Computed values

We ran PET-OMat-S (machine-learned potential) on Cu3N [P6322, no. 182] (remark: without LO-TO splitting) and found that its highest zone-center phonon is 517 cm-1. Experiment gives Cu3N (cubic anti-ReO3, Pm-3m) a highest zone-centre phonon of 629.1 cm⁻¹ (film, FTIR reflectivity and transmissivity). When Cl2FRb [P4/mmm, no. 123] (-0.5% uniaxial strain along [100]) is calculated with vdW-DF-C09 (remark: without LO-TO splitting), the highest zone-center phonon is 434 cm-1. We ran r2SCAN meta-GGA on F8Lu2Sr [C2/m, no. 12] (remark: has imaginary modes; without LO-TO splitting) and found that its highest zone-center phonon is 472 cm-1. When CoIrNi2Sc4 [R-3m, no. 166] is calculated with MACE-MPA-0 (machine-learned potential) (remark: without LO-TO splitting), the highest zone-center phonon is 234 cm-1. When Cu2LaO2ScSe2 [P4mm, no. 99] is calculated with r2SCAN meta-GGA (remark: without LO-TO splitting), the highest zone-center phonon is 484 cm-1. We ran r2SCAN0 on CaCd2O6 [Pbca, no. 61] (remark: without LO-TO splitting) and found that its highest zone-center phonon is 973 cm-1. We ran HSE06 hybrid DFT on ordered Nb0.4Ta0.6 [C2/m, no. 12] (remark: without LO-TO splitting) and found that its highest zone-center phonon is 178 cm-1. We ran DFT (PBEsol) on AgSe2Tl [R-3m, no. 166] (remark: without LO-TO splitting) and found that its highest zone-center phonon is 136 cm-1. When In2Al3P4Sb [Cm] is calculated with PET-OMat-S (machine-learned potential) (remark: without LO-TO splitting), the highest zone-center phonon is 415 cm-1. We ran DFT-LDA on CaInNi2Zn2 [P-3m1, no. 164] (remark: without LO-TO splitting) and found that its highest zone-center phonon is 222 cm-1. We ran PET-OMAD-S (machine-learned potential) on BaCa4Cd [P4/mmm, no. 123] (-3% biaxial strain in the (001) plane) (remark: without LO-TO splitting) and found that its highest zone-center phonon is 156 cm-1. We ran SevenNet-0 (machine-learned potential) on LaNbO6SrZn [P1, no. 1] (remark: without LO-TO splitting) and found that its highest zone-center phonon is 724 cm-1. When half-Heusler ZrNiGe [F-43m] (+1.5% biaxial strain in the (001) plane) is calculated with SG4 (remark: without LO-TO splitting), the highest zone-center phonon is 249 cm-1. We ran r2SCAN meta-GGA on BiGdO4 [C2/c, no. 15] (remark: without LO-TO splitting) and found that its highest zone-center phonon is 632 cm-1. We ran r2SCAN meta-GGA on AlCuGeSe4 [I-4, no. 82] (remark: without LO-TO splitting) and found that its highest zone-center phonon is 360 cm-1. We ran CHGNet 0.3.0 (machine-learned potential) on MoSnW [I4/mmm, no. 139] (+0.5% biaxial strain in the (001) plane) (remark: without LO-TO splitting) and found that its highest zone-center phonon is 179 cm-1.